Lutetium on the magnesium site (4-fold site) in tetragonal Mg₃BN₃ (#123) (1 out of 12) was studied in HSE06, where its computed widest gap in the density of states around E_F equals 0.718 eV and its computed highest occupied to lowest unoccupied eigenvalue gap equals 0.000 eV.
Cl substituting for O (4-fold site) in Na4MoN2O2 (P-1) (1 in 8) was studied in HSE06, where its computed widest gap in the density of states around E_F equals 1.595 eV, its computed highest occupied to lowest unoccupied eigenvalue gap equals 1.595 eV and its net μ_spin per cell equals 1 μ_B.
Within r2SCAN+rVV10, lead on the copper site in tetragonal CuBS₂ (#122) (doped with 25% lead) is found to have a computed widest gap in the density of states around E_F of 0.753 eV and a computed highest occupied to lowest unoccupied eigenvalue gap of 0.000 eV. As measured, undoped CuBS2 (I-42d) has a band gap of 3.61 eV (powder, UV-Vis diffuse reflectance).
Within HSE06, Bi substituting for Hg in Mg2CdHgTe4 (P3m1) (1 in 4) (remark: doubtful: the k-mesh, or the interpolation on it, may be too coarse) is found to have a computed widest gap in the density of states around E_F of 0.979 eV, a net μ_spin per cell of 0.000 μ_B and a highest spin magnetic moment among all atomic sites of 0.000 μ_B.